compound & symmetry & system & functional & remark & result & expt. \\
\hline
V$_{2}$Cr$_{2}$C$_{3}$ (vanadium chromium carbide) & No. 12 & - & r2SCAN meta-GGA & - & logarithmic volume derivative of the magnetic moment 2.33; bulk modulus under hydrostatic loading 197 GPa & - \\
Ba$_{2}$Ti$_{3}$Ta$_{4}$O$_{18}$ (barium titanium tantalum oxide) & No. 14 & - & r2SCAN meta-GGA & - & hole mass along the b-axis 8.7 m_e; hole effective mass at 21° from the normal to the ab plane 9.2 m_e; effective hole mass 7° away from the [10$\bar{1}$] direction 20 m_e & - \\
NiOF3 & P-1 & - & r2SCAN+U+rVV10 & - & stiffness coefficient c$_{11}$ 37.0 GPa; stiffness coefficient c$_{12}$ 18.0 GPa; stiffness coefficient c$_{13}$ 20.2 GPa; stiffness coefficient c$_{22}$ 124 GPa; stiffness coefficient c$_{23}$ 20.9 GPa; stiffness coefficient c$_{33}$ 36.2 GPa & - \\
C$_{12}$H$_{12}$Ag$_{2}$N$_{8}$Zn & No. 114 & - & r2SCAN+rVV10 & - & number of electrons in occupied 4d states per Ag atom 9.7; centroid of the occupied Ag 4d PDOS (E$_{VBM}$ = 0) -2.98 eV; number of electrons in occupied 3d states per Zn atom 9.9; centroid of the occupied Zn 3d PDOS (E$_{VBM}$ = 0) -5.34 eV; number of electrons in occupied 2p states per C atom 2.7; centroid of the occupied C 2p PDOS (E$_{VBM}$ = 0) -5.23 eV & - \\
GdCuO$_{2}$ (gadolinium copper oxide) & No. 166 & - & DFT (PBEsol) & - & elastic constant C$_{44}$ 11.37 GPa; maximum site-projected spin moment 6.759 Bohr magnetons; isotropic Poisson ratio (VRH) 0.384 & - \\
film of a-B$_{0.8}$Mg$_{0.2}$O$_{1.4}$ on 4H-SiC & - & - & r2SCAN with hybrid band edges & a learned potential made the glass; this method failed a lab check: barrier for electrons & electron barrier height 2.285 eV & - \\
Er$_{3}$GaS$_{6}$ (erbium gallium sulfide) & No. 36 & - & HSE06 hybrid DFT & 4f levels left out & theoretical bandgap energy 3.09 eV & band gap 3.08 eV (powder, optical absorption edge) \\
WAl intermetallic & No. 129 & - & r2SCAN meta-GGA & - & V/N 15.3 Å³/atom & - \\
Ni$_{2}$AuGa$_{2}$ intermetallic & No. 127 & - & r2SCAN meta-GGA & - & plasma frequency 5.16 eV; square root of the mean-square Fermi velocity 5.86 ×10⁵ m/s; resistivity–mean free path product (ρλ) 12.3 ×10⁻¹⁶ Ω m²; smallest principal plasma frequency 4.85 eV; ω$_{p}$,max 5.72 eV; product of bulk resistivity and mean free path (ρ$_{0λ}$) along the optimal axis 7.99 ×10⁻¹⁶ Ω m² & - \\
MgNi$_{2}$F$_{6}$ (magnesium nickel fluoride) & No. 162 & - & r2SCAN+U & - & number of electrons in occupied 3d states per Ni atom 8.1; centroid of the occupied Ni 3d PDOS (E$_{VBM}$ = 0) -1.53 eV; number of electrons in occupied 2p states per F atom 5.8; centroid of the occupied F 2p PDOS (E$_{VBM}$ = 0) -2.99 eV & - \\
Al2Zr2TeSe & P4mm & - & OFR2 & - & optical reflectance for 589 nm light 58.59 %; optical constant n at 589 nm 2.734; k at 589 nm 3.531; optical constant n at 193 nm 1.352; k at 193 nm 2.507 & - \\
Sc$_{5}$IrZn$_{4}$ intermetallic & No. 123 & - & r2SCAN meta-GGA & - & bulk modulus K 95 GPa & - \\
SrMnPF & No. 129 & - & r2SCAN meta-GGA & - & modulus of elasticity in shear 40.1 GPa; Young's modulus (Y) 99.2 GPa; Poisson ratio (ν) 0.24; theoretical density 4.37 g/cm3; bulk modulus under hydrostatic loading 62.3 GPa; universal anisotropy 0.22 & - \\
RbPS$_{2}$ & No. 9 & - & MS2 & - & theoretical bandgap energy 2.38 eV & - \\
Na$_{2}$RhF$_{6}$ (sodium rhodium fluoride) & No. 136 & - & r2SCAN shifted to the HSE06 gap & - & RI (long-wavelength limit) 1.56; optical dielectric constant 2.44; optical constant n at 589 nm 1.60; long-wavelength birefringence 0.015; birefringence at 589 nm 0.017; direct absorption onset at α = 1 μm⁻¹ 2.42 eV & - \\
La$_{10}$Ge$_{3}$Sb$_{3}$ & No. 189 & - & r2SCAN meta-GGA & - & number of electrons in occupied 4p states per Ge atom 3.0; centroid of the occupied Ge 4p PDOS (E$_{F}$ = 0) -1.56 eV; number of electrons in occupied 5s states per Sb atom 1.5; centroid of the occupied Sb 5s PDOS (E$_{F}$ = 0) -9.39 eV; number of electrons in occupied 5p states per Sb atom 3.6; centroid of the occupied Sb 5p PDOS (E$_{F}$ = 0) -2.72 eV & - \\
Al$_{0.69}$Si$_{0.31}$O$_{x}$ glass & - & - & r2SCAN+rVV10 & a learned potential made the glass & vibrational specific heat (harmonic, T = 100 K) 0.238 kJ/(kg K); vibrational specific heat (harmonic, T = 150 K) 0.405 kJ/(kg K); vibrational specific heat (harmonic, T = 200 K) 0.550 kJ/(kg K); vibrational specific heat (harmonic, T = 250 K) 0.671 kJ/(kg K); vibrational specific heat (harmonic, T = 300 K) 0.769 kJ/(kg K); vibrational specific heat (harmonic, T = 400 K) 0.910 kJ/(kg K) & - \\
KBa2Zn3F12 & R-3m & - & r2SCAN meta-GGA & - & μ$_{0M}$ 0.044 T; electron spin polarisation at ε$_{F}$ -100 % & - \\
K$_{4}$BeAsP & No. 160 & - & r2SCAN meta-GGA & - & V/N 33.3 Å³/atom & - \\
YPdP (yttrium palladium phosphide) & No. 62 & - & r2SCAN meta-GGA & - & bulk modulus K 123 GPa & - \\
Cu$_{2}$SiS$_{3}$ & No. 36 & - & r2SCAN meta-GGA & - & formation energy per atom -0.55 eV/atom & - \\
V$_{5}$Al$_{8}$ intermetallic & No. 42 & - & r2SCAN meta-GGA & - & maximum integrated spin magnetization within an atomic sphere 1.92 Bohr magnetons; ΔE (lowest non-altermagnetic order minus lowest altermagnetic order) -98 meV per magnetic atom & - \\
Li$_{8}$Nb$_{2}$O$_{9}$ (lithium niobium oxide) & No. 2 & missing O atom, site 2i at 0.42 0.36 0.06 & r2SCAN with HSE06 band edges & further charges may be stable & 0–0 transition energy for hole capture starting from charge state +1 3.73 eV & - \\
Hf$_{4}$InGe$_{7}$ (hafnium indium germanide) & No. 119 & - & r2SCAN meta-GGA & - & R at λ = 450 nm 56 %; R at λ = 550 nm 57 %; R at λ = 633 nm 58 %; R at λ = 650 nm 58 % & - \\